With r²SCAN+rVV10, we obtain for Rb2ZrTeS2 (Cmcm, no. 63) a formation energy relative to the convex hull of 0.0 meV per atom, a cohesive energy of 4.33 eV per atom, a ρ_calc of 3.83 g/cc and a ΔH_f (incl. SOC) of -1.609 eV per atom.
Calculations on Zr6O11 (Pmm2, no. 25) with r2SCAN yield a formation energy relative to the convex hull of 82 meV per atom, a cohesive energy of 7.41 eV per atom and a ρ_calc of 5.95 g/cc.
Calculations on ordered Rb2.5Na0.5Bi (P6_3/mmc, no. 194) with r²SCAN+rVV10 yield a formation energy relative to the convex hull of 49 meV per atom, a cohesive energy of 1.74 eV per atom, a ρ_calc of 3.61 g/cc and a ΔH_f (incl. SOC) of -0.445 eV per atom.
Calculations on Tl2Cu2TiTe4 (C222, no. 21) with r²SCAN+rVV10 yield a formation energy relative to the convex hull of 0.0 meV per atom, a cohesive energy of 3.55 eV per atom, a ρ_calc of 7.18 g/cc and a ΔH_f (incl. SOC) of -0.412 eV per atom.
With r²SCAN+U, we obtain for Li8Mn2Fe2O11 (P1) a formation energy relative to the convex hull of 63 meV per atom and a ρ_calc of 3.58 g/cc.
With r²SCAN+rVV10, we obtain for C4H4N2 (P2_1/c, no. 14) a formation energy relative to the convex hull of 266 meV per atom, a cohesive energy of 4.91 eV per atom and a ρ_calc of 1.40 g/cc.
With r2SCAN, we obtain for InGa2CrSe6 (C2/c, no. 15) a formation energy relative to the convex hull of 83 meV per atom, a cohesive energy of 3.34 eV per atom and a ρ_calc of 5.45 g/cc.
With r²SCAN+rVV10, we obtain for Cs2BaCdBr6 (P21/c) a formation energy relative to the convex hull of 51 meV per atom, a cohesive energy of 3.28 eV per atom and a ρ_calc of 4.29 g/cc.
Calculations on KPuSn2Br8 (P2/m, no. 10) with r²SCAN+rVV10 yield a formation energy relative to the convex hull of 69 meV per atom, a cohesive energy of 3.29 eV per atom, a ρ_calc of 4.51 g/cc and a ΔH_f (incl. SOC) of -1.324 eV per atom.
Calculations on Na2TlGdO4 (Fmmm, no. 69) with r2SCAN yield a formation energy relative to the convex hull of 28 meV per atom, a cohesive energy of 4.51 eV per atom, a ρ_calc of 7.10 g/cc and a ΔH_f (incl. SOC) of -2.043 eV per atom.
Calculations on LiTl2RhCl6 (P-3m1, no. 164) with r²SCAN+rVV10 yield a formation energy relative to the convex hull of 0.0 meV per atom, a cohesive energy of 3.32 eV per atom, a ρ_calc of 5.13 g/cc and a ΔH_f (incl. SOC) of -1.281 eV per atom.
With r²SCAN+U, we obtain for HgNiF6 (R-3, no. 148) a formation energy relative to the convex hull of 0.0 meV per atom, a ρ_calc of 6.16 g/cc and a ΔH_f (incl. SOC) of -1.601 eV per atom.
Calculations on KCoRuCl6 (C2, no. 5) with r²SCAN+U+rVV10 yield a formation energy relative to the convex hull of 34 meV per atom and a ρ_calc of 2.98 g/cc.
Calculations on Rb3W2Cl9 (P6_3/mmc, no. 194) with r²SCAN+U+rVV10 yield a formation energy relative to the convex hull of 0.0 meV per atom and a ρ_calc of 4.14 g/cc.
With r2SCAN, we obtain for Mn3Si2Se6 (P-31c, no. 163) a formation energy relative to the convex hull of 9 meV per atom, a cohesive energy of 3.83 eV per atom and a ρ_calc of 4.67 g/cc.
With r²SCAN+U, we obtain for Na2Ni(CO3)(SO4) (P2_1/m, no. 11) a formation energy relative to the convex hull of 56 meV per atom and a ρ_calc of 2.87 g/cc.
With r2SCAN, we obtain for RbLi2Ga2(BO3)3 (P2/c, no. 13) a formation energy relative to the convex hull of 4 meV per atom, a cohesive energy of 5.57 eV per atom and a ρ_calc of 3.48 g/cc.
With r²SCAN+U, we obtain for YMn2O5 (Pbam, no. 55) a formation energy relative to the convex hull of 0.0 meV per atom and a ρ_calc of 5.28 g/cc.
With r²SCAN+rVV10, we obtain for Bi2S3 (C2/m, no. 12) a formation energy relative to the convex hull of 60 meV per atom, a cohesive energy of 3.26 eV per atom, a ρ_calc of 6.33 g/cc and a ΔH_f (incl. SOC) of -0.272 eV per atom. Measurements on Bi2S3 (Pnma) find a cohesive energy of 1393.7 kJ/mol (298 K, standard enthalpy of atomisation) and a formation enthalpy of -143.1 kJ/mol (298 K, tabulated standard enthalpy of formation). Measurements on Bi2S3 (bismuthinite, Pnma) find a density of 6.78 g/cm³.
With r2SCAN, we obtain for ZnScAlO4 (Imma) a formation energy relative to the convex hull of 72 meV per atom, a cohesive energy of 5.91 eV per atom and a ρ_calc of 4.49 g/cc.
With r²SCAN+rVV10, we obtain for C11H14BrNO3S (P-1) a formation energy relative to the convex hull of 221 meV per atom, a cohesive energy of 4.61 eV per atom and a ρ_calc of 1.73 g/cc.
With r²SCAN+rVV10, we obtain for CaIn4Se7 (Pmn2_1, no. 31) a formation energy relative to the convex hull of 77 meV per atom, a cohesive energy of 3.52 eV per atom and a ρ_calc of 4.72 g/cc.
Calculations on HgCd2S3 (Cmc2_1, no. 36) with r²SCAN+rVV10 yield a formation energy relative to the convex hull of 17 meV per atom, a cohesive energy of 2.69 eV per atom, a ρ_calc of 5.72 g/cc and a ΔH_f (incl. SOC) of -0.590 eV per atom.
Calculations on LiBNH5 (Pbca, no. 61) with r²SCAN+rVV10 yield a formation energy relative to the convex hull of 35 meV per atom, a cohesive energy of 3.50 eV per atom and a ρ_calc of 1.05 g/cc.
Calculations on Ba3Sb (P21/m) with r²SCAN+rVV10 yield a formation energy relative to the convex hull of 100 meV per atom, a cohesive energy of 3.11 eV per atom, a ρ_calc of 4.07 g/cc and a ΔH_f (incl. SOC) of -0.743 eV per atom.
Calculations on Ba2Cu3O4F2 (I4/mmm, no. 139) with r²SCAN+U yield a formation energy relative to the convex hull of 30 meV per atom and a ρ_calc of 5.87 g/cc.
Calculations on InCrSbO6 (P4_2nm, no. 102) with r²SCAN+U yield a formation energy relative to the convex hull of 69 meV per atom, a ρ_calc of 6.30 g/cc and a ΔH_f (incl. SOC) of -1.833 eV per atom.
With r²SCAN+U, we obtain for NdFeO3 (Pnma, no. 62) (remark: 4f levels left out) a formation energy relative to the convex hull of 0.0 meV per atom, a ρ_calc of 6.90 g/cc and a net magnetisation without the 4f contribution of 0.00 μB per formula unit. As measured, it has a density of 6.97 g/cm³ (orthorhombic perovskite, X-ray density).
Calculations on Cs2InV2F7 (I4/mmm, no. 139) with r²SCAN+U yield a formation energy relative to the convex hull of 96 meV per atom and a ρ_calc of 4.92 g/cc.
With r²SCAN+rVV10, we obtain for RbTl2NpCl6 (R3) a formation energy relative to the convex hull of 67 meV per atom, a cohesive energy of 3.74 eV per atom, a ρ_calc of 4.62 g/cc and a ΔH_f (incl. SOC) of -1.849 eV per atom.
With r²SCAN+U+rVV10, we obtain for C2H10CrN2O4 (P2_12_12_1, no. 19) a formation energy relative to the convex hull of 198 meV per atom and a ρ_calc of 1.77 g/cc.
With r2SCAN, we obtain for BaSrLuBiO6 (Pc, no. 7) a formation energy relative to the convex hull of 12 meV per atom, a cohesive energy of 5.41 eV per atom, a ρ_calc of 7.79 g/cc and a ΔH_f (incl. SOC) of -2.616 eV per atom.